- tetragonal potassium manganese fluoride [I4/mcm, #140]: HSE06 computed largest Eg near the Fermi energy 5.177 eV, computed gap between the highest occupied and lowest unoccupied levels 5.177 eV, largest local spin magnetic moment μ_spin 4.426 μB; vs experimental value: KMnF3 (Pnma): ordered moment 4.8 μB (for Mn, 10 K, neutron powder diffraction)